Computed values

triclinic C11H12N4 (#2) was studied in r²SCAN+rVV10, where its energy above the convex hull equals 234 meV per atom, its atomisation energy per atom equals 4.87 eV atom⁻¹ and its crystallographic density D_x equals 1.35 g/cm^3.

monoclinic CeK2Br2Cl4 (#12) was studied in r²SCAN+rVV10, where its abs(C_Q) for Cl equals 4.34 MHz and its frequency of the uppermost Cl NQR line equals 2.20 MHz.

Within B3PW91, orthorhombic In3As2N (#36) is found to have a calculated electronic band gap of 0.59 eV.

Within r2SCAN, BaSr2PbF8 (I4/mmm) is found to have a calculated lowest direct energy gap with spin–orbit effects of 5.34 eV.

Within HSE06, cubic VRhGe (vanadium rhodium germanide) (#216) is found to have a m_e* of 0.42 m₀.

Within r²SCAN with HSE06 band edges, a vacancy on the Ti sublattice in tetragonal ordered Ba0.25Sr0.75TiO3 (#107) (remark: further charges may be stable; By its imaginary polar vibration the perfect crystal would distort at 0 K, and these numbers are for the undistorted form) is found to have a (+/2+) defect level above the top of the valence band of 0.65 eV, a (+/2+) defect level below the bottom of the conduction band of 2.69 eV, a (4−/+) defect level above the top of the valence band of 1.06 eV and a (4−/+) defect level below the bottom of the conduction band of 2.28 eV.

Within HSE06, monoclinic Ba4NTe (#15) is found to have a calculated electronic band gap of 0.00 eV.

Within r2SCAN, La2Ag3ZnGa4 (P-4m2) is found to have a bare Drude plasma energy of 4.87 eV, an unscreened plasma energy (minimum over polarisation directions) of 4.11 eV, a lowest plasmon energy of 12.32 eV, a localized surface plasmon resonance quality factor −ε_1/ε_2 at 633 nm of 0.33, a solar absorptance α_s (opaque) of 38 % and a daylight transmission at 10 nm thickness of 31 %.

Within PBEsol, monoclinic ordered Mg0.5Cd0.5Te0.25Se0.75 (#6) is found to have a formation energy per atom of -0.81 eV atom⁻¹.

A defect pair of a P atom occupying a Si lattice site and a vacancy on the O sublattice in hafnon (HfSiO4) was studied in HSE06, where its μ_spin(q = +3) equals 0 μB, its μ_spin(q = +1) equals 0 μB, its μ_spin(q = -1) equals 0 μB and its μ_spin(q = -3) equals 0 μB.

trigonal Y2CuIn3 intermetallic (#156) was studied in r2SCAN, where its modulus of elasticity in shear equals 45.7 GPa, its Young modulus equals 112 GPa, its Poisson ratio (ν) equals 0.23, its crystallographic density D_x equals 6.82 g/cm^3, its bulk modulus −V(∂P/∂V) equals 68.2 GPa and its universal elastic anisotropy index equals 0.31.

Within r2SCAN, hexagonal CuY3SiS7 (#173) is found to have a highest polar longitudinal optical phonon frequency of 573 1/cm.

Within r2SCAN, beta-Sn2P2O7 is found to have an occupation n_5s per Sn atom of 1.7, a normalized first moment of the occupied Sn 5s projected density of states about the VBM of -3.26 eV, an occupation n_5p per Sn atom of 1.0, a normalized first moment of the occupied Sn 5p projected density of states about the VBM of -3.48 eV, an occupation n_3p per P atom of 1.1 and a normalized first moment of the occupied P 3p projected density of states about the VBM of -6.26 eV.

tetragonal AlZn intermetallic (#141) was studied in r2SCAN, where its formation energy per atom equals 0.05 eV atom⁻¹.

Within r2SCAN, hexagonal Mg4Cu3 intermetallic (#191) is found to have a worst-axis resistivity scaling figure of merit ρ_0 × λ of 13.6 ×10⁻¹⁶ Ω m².

Within r2SCAN, hexagonal CeCuCd intermetallic (#189) is found to have a magnetic moment of 0.43 μ_B/atom.

Within r²SCAN+D3(BJ), monoclinic Pt3TeS5 (#8) (uniaxially strained by -3% along [010]) is found to have a lowest zone-centre optic mode frequency (negative when imaginary) of 56.54 1/cm.

Within r2SCAN, tetragonal LaRuSi3 (lanthanum ruthenium silicide) (#107) is found to have an abs(C_Q) for Ru of 29.0 MHz and a frequency of the uppermost Ru NQR line of 8.69 MHz.

Within r2SCAN, TiTa2Mo6 (P-31m) is found to have a formation energy per atom of -0.11 eV atom⁻¹.

rhombohedral MnTiTe3 (manganese titanium telluride) (#148) was studied in r²SCAN+rVV10, where its main component V_zz of the EFG tensor at Mn equals -0.51 ×10²¹ V/m², its η of the EFG at Mn equals 0.00, its abs(C_Q) for Mn equals 4.10 MHz, its frequency of the uppermost Mn NQR line equals 1.23 MHz, its main component V_zz of the EFG tensor at Ti equals -0.72 ×10²¹ V/m² and its η of the EFG at Ti equals 0.00.

Within r2SCAN, orthorhombic Zr2Ni3In5 intermetallic (#36) is found to have a Zr 4d projected DOS at the Fermi level (states/eV per Zr atom) of 0.81, a Ni 3d projected DOS at the Fermi level (states/eV per Ni atom) of 0.35, an In 5s projected DOS at the Fermi level (states/eV per In atom) of 0.028 and an In 5p projected DOS at the Fermi level (states/eV per In atom) of 0.22.

trigonal YBiAlTe3 (yttrium bismuth aluminum telluride) (#164) was studied in r²SCAN+D4, where its cell volume per atom equals 34.9 Å³/atom.

Within MS2, NiO (Fm-3m) is found to have a calculated smallest valence-to-conduction band separation at the same k-point of 2.81 eV. In experiments on NiO (R-3m), the band gap is 4.0 eV (powder, O K-edge x-ray emission and absorption).

Within r²SCAN+rVV10, monoclinic BiLa6P2Te3 (#12) is found to have a real relative permittivity (n² − k²) at 633 nm of 7.2 and an imaginary part of the relative permittivity at 633 nm of 3.6.